DFT results

## Ba2GaBiAs (P21/m)
r2SCAN+rVV10 results
elastic stiffness C44: 19.3 GPa
elastic stiffness C55: 13.7 GPa
elastic stiffness C66: 13.0 GPa
elastic stiffness C15: 5.2 GPa
elastic stiffness C25: -2.9 GPa
elastic stiffness C35: 3.3 GPa

## hexagonal MoSe2(0001) grown on cubic Ge(100)
r2SCAN+rVV10 results
work of separation: 0.47 J m-2
shortest interatomic distance across the interface: 2.76 Å
interfacial dipole energy: 0.07 eV

## C10F8 (P2_1/c, no. 14), at p = 1 GPa
PET-OMat-S+D3(BJ) (machine-learned potential) results
volume per atom: 11.9 Å3/atom
experimental value: C10F8 (P21/c) at ambient pressure: volume = 11.76 Å³/atom (100 K, diffraction)

## Y-Pt-In compound Y2PtIn (P4/mmm, no. 123)
PET-OMAD-S (machine-learned potential) results
minimum optical phonon frequency ω_min at the Γ point (imaginary modes negative): 73.58 cm^-1

## hafnium zirconium tin sulfide HfZrSnS6 (Cm, no. 8), +2% biaxial strain in (001), no Poisson relaxation
GW (G₀W₀@r2SCAN) results
theoretical Eg: 1.62 eV

## BiCuCl4 (P21/c)
DFT-r2SCAN results
G: 4 GPa
Young modulus: 12 GPa

## silver magnesium aluminum telluride AgMg2AlTe4 (I-42m, no. 121), at p = 1.5 GPa
DFT-PBEsol results
theoretical direct gap Eg,dir: 1.793 eV

## nickel copper silicide Ni15CuSi24 (P3m1, no. 156), (20-21) facet, without spin polarization
DFT-r2SCAN results
surface energy γ: 1.73 J m-2

## AgTa2F12 (P-1)
DFT-HSE06 results
theoretical Eg^dir: 3.21 eV
theoretical Eg (with SOC): 3.19 eV

## FeSiP (P4/nmm, no. 129)
DFT-r2SCAN results
remark: the magnetic order is undecided
magnetic moment per atom: 0.00 μB per atom

## bismuth americium sulfide Bi3AmS6 (P2_1/m, no. 11)
r2SCAN+rVV10 results
number of 6s electrons per bismuth atom in filled states: 1.9
bismuth 6s band centre (filled states only, Fermi level at zero): -10.17 eV
number of 6p electrons per bismuth atom in filled states: 2.2
number of 6d electrons per americium atom in filled states: 2.0
number of 5f electrons per americium atom in filled states: 6.3
americium 5f band centre (filled states only, Fermi level at zero): -0.88 eV

## P63/mmc Mg(10-10) on I-42d CuBS2(101)
r2SCAN+rVV10 results
shortest interatomic distance across the interface: 2.41 Å
interfacial dipole energy: -0.558 eV

## LaAgSnSe3 (Cmcm)
r2SCAN+rVV10 results
average Bader charge of Ag: 0.11 e
average Bader charge of La: 1.80 e
average Bader charge of Sn: 1.01 e
average Bader charge of Se: -0.97 e

## C8H11NO3S2 (P-1, no. 2)
r2SCAN+rVV10 results
elastic stiffness C45: 0.4 GPa
elastic stiffness C46: 0.5 GPa
elastic stiffness C56: 1.0 GPa

## GdNiSb (F-43m)
DFT-r2SCAN results
G: 57.0 GPa
Young modulus: 143 GPa
transverse contraction ratio: 0.25
density ρ: 8.66 g/cm³
bulk modulus: 95.2 GPa
universal anisotropy factor AU: 0.39

## ZrTaNb3 (Cmcm)
DFT-r2SCAN results
magnitude of the Ta quadrupole coupling constant: 169 MHz
highest ν_NQR(Ta): 34.7 MHz

## B2 YIr (Pm-3m), (111) surface, ending in half a plane of Ir over Y
DFT-r2SCAN results
change in distance of the outermost Ir atoms from the slab midplane on relaxation: -0.42 Å

## double perovskite barium manganese tungstate
DFT-HSE06 results
theoretical Eg^dir: 3.33 eV
density ρ: 7.34 g/cm³
ΔE vs. competing phases: -45 meV atom⁻¹

## rubidium silver iodide Rb3AgI2 (Immm, no. 71)
DFT-r2SCAN results
minimum optical phonon frequency ω_min at the Γ point (imaginary modes negative): 32.46 cm^-1

## smithsonite (zinc(II) carbonate), mobile electrons
r2SCAN + SOC results
Seebeck coefficient S at T = 600 K and doping concentration 1e+18 cm⁻³: -601 μV/K
Seebeck coefficient S at T = 600 K and doping concentration 1e+19 cm⁻³: -404 μV/K
Seebeck coefficient S at T = 600 K and doping concentration 1e+20 cm⁻³: -213 μV/K
Seebeck coefficient S at T = 600 K and doping concentration 1e+21 cm⁻³: -72 μV/K

## hexagonal AlN(10-10) grown on orthorhombic InVO4(011)
r2SCAN+rVV10 results
work of separation: 1.85 J m-2
shortest interatomic distance across the interface: 1.71 Å
interfacial dipole energy: -1.83 eV

## manganese carbide Mn2C (I4/mcm, no. 140)
DFT-HSE06 results
remark: doubtful: it relaxed to a cell whose proportions differ from the given one's by over 8%
volume per atom: 10.9 Å3/atom

## LaYO3 (P-6m2), -0.8% biaxial strain in the (0001) plane
DFT-HSE06 results
a: 6.087 Å
c: 3.144 Å
density ρ: 4.540 g/cm³
mean nearest-neighbor separation: 2.323 Å
shortest Y nearest-neighbour distance: 2.300 Å
distance from yttrium to the furthest atom in its first coordination sphere: 2.300 Å

## Al4PSb3 (P-4m2, no. 115)
HSE12s results
theoretical Eg: 1.39 eV

## Mg2ScO2(BO3) (Pbam, no. 55)
DFT-HSE06 results
theoretical Eg: 6.61 eV

## In2RhS4 (Imma), at 300 K
DFT-r2SCAN results
50% thermal conductivity accumulation frequency at 100 nm grain size: 54 cm^-1
90% thermal conductivity accumulation frequency at 100 nm grain size: 151 cm^-1

## amorphous Ge29Sb12Se37S22
r2SCAN with HSE06's shift results
remark: a learned potential made the glass; this method failed a lab check: Tauc gap, between like materials
theoretical Tauc optical gap: 1.376 eV

## CsO3 (P21)
DFT-HSE06 results
theoretical Eg: 0.00 eV

## titanium manganese gold phosphide TiMnAuP (Amm2, no. 38)
r2SCAN+rVV10 results
density ρ: 8.64 g/cm³
ΔE vs. competing phases: 275 meV atom⁻¹
atomization energy per atom: 4.51 eV per atom
density of states at the Fermi level: 0.41 per eV per atom

## IrSbTe (P2_13, no. 198)
r2SCAN+D4 results
theoretical Eg^dir: 1.29 eV

## lanthanum nickel rhodium oxide La2NiRhO6 (P2_1/c, no. 14)
r2SCAN+U results
electron effective mass mn* (density of states): 14 m_0
electron effective density of states (Nc) at 300 K: 1.3e+21 per cm³
energy difference from the first conduction band to the next with the same spin: 0.00 eV
effective mass (holes): 19 m_0
hole density-of-states effective mass: 12 m_0
VB effective density of states at 300 K: 1.1e+21 per cm³

## strontium calcium bismuth phosphide SrCa2BiP (P4/mmm, no. 123)
DFT-HSE06 results
theoretical Eg: 0.39 eV